Simulation summary

r2SCAN run on orthorhombic La₂RhZn₃ [Pmm2, #25] finished: volume = 22.5 Å³/atom
r2SCAN run on monoclinic Na₂InNpS₄ [P2/m, #10] finished: volume = 22.7 Å³/atom
PBEsol run on orthorhombic ZrCoNiGa [Imm2, #44] finished: volume = 13.5 Å³/atom
r2SCAN run on monoclinic Ni₂RhAl₅ [P2, #3] finished: volume = 13.3 Å³/atom
HSE06 run on CuGaW2O8 [C2/c] finished: volume = 10.9 Å³/atom
LDA run on orthorhombic ZnGa₂PbN₄ [Pmm2, #25] finished: volume = 12.5 Å³/atom
LDA run on cubic perovskite BaNbO₃, at a pressure of 15 GPa finished: volume = 12.6 Å³/atom [measured: BaNbO3 (Pm-3m) at ambient pressure: volume = 13.18 Å³/atom (diffraction)]
r2SCAN run on KClO₃ phase II finished: volume = 16.2 Å³/atom [measured: KClO3 (P21/m): volume = 17.05 Å³/atom (diffraction)]